First-principles data

Experiment gives HgIn2Te4 (I-4) a density of 6.3 g/cm³ (defect chalcopyrite, structure assignment marked uncertain). According to r2SCAN+rVV10, defect chalcopyrite HgIn2Te4 (I-4) has a density of 6.35 g/cm^3, an E_compound − E_competing phases of -23 meV atom⁻¹ and an E_coh per atom of 2.67 eV atom⁻¹.
Measurements on BN (F-43m) find a volume of 5.91 Å³/atom (diffraction). At the LDA level, BN (P6₃/mmc) shows a V/N of 5.3 Å^3/atom.
At the PBEsol level, Al3GaAs4 (P-43m) (-0.75% biaxial strain in the (111) plane) (remark: without LO-TO splitting) shows a highest optical phonon frequency at Γ of 377 1/cm.
At the PBEsol+DMFT at 600 K, paramagnetic level, Rb₃Mn₄CuP₄ (I4/mmm) (double counting: following, kelvin: 600) shows a calculated paramagnetic-phase band gap from dynamical mean-field theory of 0.8 eV, a largest screened local moment along one axis from paramagnetic DMFT of 4.6 Bohr magnetons and a largest single-axis instantaneous local moment from dynamical mean-field theory of 4.61 Bohr magnetons.
At the rVV10 level, HfZrMo₂N₄ (P4/mmm) shows a calculated Eg of 0.00 eV.
Experiment gives CdF2 (Fm-3m) at ambient pressure a smallest direct gap of 8.7 eV. According to PBEsol, fluorite CdF₂ (Fm3̄m) (at 2.5 gigapascals) has a calculated Eg (direct) of 3.429 eV.
According to r²SCAN, InBNSb (P3m1) has a frequency of the lowest Γ-point optical mode (negative values denote imaginary frequencies) of 67.65 1/cm.
Measurements on unstrained BeTe (F-43m) find a smallest direct gap of 4.2 eV. According to GW (G₀W₀@PBEsol), wurtzite BeTe (P63mc) (-1.5% biaxial strain in the (0001) plane) has a calculated Eg (direct) of 3.878 eV.
According to r²SCAN, CdZnGe₂O₆ (P2₁/c) has a conduction-band density of states effective mass of 0.29 m_e, an effective electron mass mn* in the direction of lowest mass of 0.27 m_e, a m*e along the heaviest axis of 0.31 m_e, an energy of the next band above the CBM at the same k-point, relative to the CBM of 2.39 eV, a valence-band DOS effective mass of 4.83 m_e and an effective hole mass mh* along the direction of smallest mass of 1.78 m_e.
According to r²SCAN, Rb₃La₂Ta₃O₁₂ (R3m) has a V/N of 15.0 Å^3/atom.
According to vdW-DF-cx, TaWGe (P3m1) has a DOS near EF (about ±0.2 eV) of 0.543 states/eV per atom and an average electron speed at the Fermi level of 4.705 10⁵ m/s.
At the PBE level, hexagonal WC (uniaxially strained by -2.4% along [0001]) shows a DOS near EF (about ±0.2 eV) of 0.161 states/eV per atom, an average electron speed at the Fermi level of 5.345 10⁵ m/s, a free-carrier plasma energy averaged over all directions of 3.474 eV, an ab-plane unscreened plasma frequency of 3.728 eV, a ħω_p,c of 2.897 eV and a ρ × λ (directional average) of 22.87 10⁻¹⁶ Ω m².
At the r²SCAN level, GdTiN2 (R-3m) shows a largest site-resolved magnetic moment of 6.88 Bohr magnetons, a saturation magnetisation μ_0M_s of 1.68 T, an abs(P(EF)) of 14 % and a min(E_non-FM) − EFM of 2 meV per magnetic atom.
At the PBEsol level, SiTiN₂ (P4/nmm) shows a DOS near EF (about ±0.2 eV) of 0.385 states/eV per atom.
At the PBEsol level, SrRhPb₃ (I4mm) shows a heat of formation of -0.30 eV atom⁻¹.
According to PBEsol, Bi₂Sb₂SeTe₅ (Cm) has a unit cell dimension a of 20.19 Å, a b of 4.278 Å, a unit-cell edge length c of 7.427 Å, a density of 7.184 g/cm^3, a mean NN distance of 2.989 Å and a β (conventional cell) of 96.66 °.
According to r2SCAN+U, Ba3Fe2O7 (Cmce) has an E_compound − E_competing phases of 18 meV atom⁻¹.
According to r2SCAN+U+rVV10, ZnFeInO₄ (P3m1) has a V/N of 11.8 Å^3/atom.
According to r²SCAN, K₂GeAs₂ (Ibam) has a density of 3.23 g/cm^3, an E_compound − E_competing phases of -39 meV atom⁻¹ and an E_coh per atom of 2.78 eV atom⁻¹.
According to r2SCAN+rVV10, RuAsP (Pmn2₁) has a V/N of 15.6 Å^3/atom.
At the the RPA on formation and cohesion (on PBEsol's orbitals) level, LiCu₂Si (Fm3̄m) shows an energy of formation from the elements within the RPA of -0.20 eV atom⁻¹ and a RPA cohesive energy of 3.26 eV atom⁻¹.
At the r²SCAN level, Mn₃Fe₂B₂ (C2/c) (remark: the magnetic order is undecided) shows a largest site-resolved magnetic moment of 2.95 Bohr magnetons, a saturation magnetisation μ_0M_s of 2.10 T, an abs(P(EF)) of 38 % and a min(E_non-FM) − EFM of 3 meV per magnetic atom.
According to PBE, TaP (P6₃/mmc) (same cell size and shape as VP) has a DOS near EF (about ±0.2 eV) of 0.322 states/eV per atom.
At the PBEsol level, GeC (P3m1) (biaxial ε∥ = -3%, (0001) plane) shows an E_strained − E_unstrained of 35.14 meV atom⁻¹ and an average in-plane stress (σxx + σyy)/2 (tensile > 0) of -16.72 GPa.